First-principles data

| formula | symmetry | case | method | remark | theoretical minimum direct band gap [eV] | measured |
|---|---|---|---|---|---|---|
| ordered Mg$_{0.25}$Hg$_{0.75}$S$_{0.625}$Se$_{0.375}$ | P3m1 | - | HSE | - | 0.414 | - |
| cadmium mercury zinc selenide (CdHgZnSe$_{3}$) | Cm | - | HSE | - | 1.081 | - |
| strontium tantalum oxide (Sr$_{2}$Ta$_{2}$O$_{7}$) | Cmcm | +2.25% shear deformation between [100] and [001] | GW (G0W0 from PBEsol) | - | 4.658 | unstrained Sr2Ta2O7 (Cmcm): band gap 4.5 eV |
| calcium aluminum oxide (Ca$_{2}$Al$_{2}$O$_{5}$) | Immm | - | GW (G0W0 from PBEsol) | - | 4.311 | - |
| Ti3S5Se | Cm | on the lattice of Hf3S5Se | HSE06+D3(BJ) | - | 0.962 | - |
| C5FeO5 | C2/c | +2% biaxial strain in the (001) plane, other dimensions held | HISS | - | 5.496 | - |
| AuGaO2 | R-3m | at 20 GPa | HSE | - | 2.444 | - |
| cadmium nitride (CdN$_{6}$) | C2 | - | DD-r2SCANH | - | 4.954 | - |
| C6 F15 P1 | R$\bar{3}$ | P = 3 GPa | r2SCAN+D3(BJ) | - | 5.130 | - |
| ordered In$_{0.75}$Ga$_{0.25}$P | R3m | - | rev-vdW-DF2 | - | 0.411 | In0.75Ga0.25P (P63mc): band gap 1.6 eV (nanostructure, 10 K, photoluminescence assigned to band-to-band emission) |
| Sr2STe | R-3m | on the lattice of Ba2STe | HSE | - | 2.782 | - |
| Cu1 In1 S1 Te1 | I2$_{1}$2$_{1}$2$_{1}$ | - | GW (G0W0 from HSE06) | - | 0.778 | - |
| C$_{6}$H$_{11}$NO$_{5}$ | P1 | - | DD-PBE0 | - | 9.124 | - |
| Lu2YAlO6 | R-3 | on the lattice of La2YAlO6 | HSE | - | 5.285 | - |
| ordered In$_{0.4}$Ga$_{0.2}$Al$_{0.4}$N | I$\bar{4}$m2 | - | DD-r2SCANH+SOC | - | 2.566 | - |
| CuAlTe2 | I-42d | -1.5% biaxial strain in the (100) plane | DFT-LDA | - | 1.037 | unstrained CuAlTe2 (I-42d): band gap 2.06 eV |
| magnesium tin cadmium selenide (Mg$_{2}$SnCdSe$_{4}$) | C2/m | (010) in-plane biaxial strain of +1.5% | AK13 | - | 2.231 | - |
| ordered In$_{0.5}$Ga$_{0.5}$S | Cm | - | MS1 | - | 2.121 | - |
| magnesium scandium hafnium oxide (MgSc$_{2}$HfO$_{6}$) | P$\bar{6}$m2 | - | r²SCAN | - | 1.256 | - |
| Ag3 As1 Se4 | P$\bar{4}$3m | (111) in-plane biaxial strain of -2.4% | HSE | doubtful | 0.695 | - |
| sodium indium fluoride (Na$_{5}$InF$_{8}$) | C2/m | - | DFT-LDA | - | 4.256 | - |
| zirconium oxide (ZrO$_{2}$) | Pca2$_{1}$ | (010) in-plane biaxial strain of +3% | r2SCANh | - | 5.454 | unstrained ZrO2 (monoclinic, P21/c): smallest direct gap 5.3 eV (electron energy loss spectroscopy) |
| In5AsSb4 | I-4 | - | r2SCAN+rVV10 | doubtful: the gap is so narrow that the bands may be crossed or inverted | 0.080 | - |
| high-temperature LaBO$_{3}$ | - | - | r²SCAN | - | 5.036 | - |